orthorhombic CaCm<sub>2</sub>H<sub>8</sub> in Immm / r2SCAN / average volume per atom 10.2 A^3/atom
monoclinic Co1 La16 O16 S8 Se3 in Cm / r2SCAN / average volume per atom 20.4 A^3/atom
orthorhombic Mo2 O12 V3 in Pbcn / r2SCAN / average volume per atom 15.8 A^3/atom
BiScO3 in R3c / r²SCAN+rVV10 / average volume per atom 13.6 A^3/atom; vs experiment: BiScO3 (C2): volume = 13.73 Å³/atom (diffraction)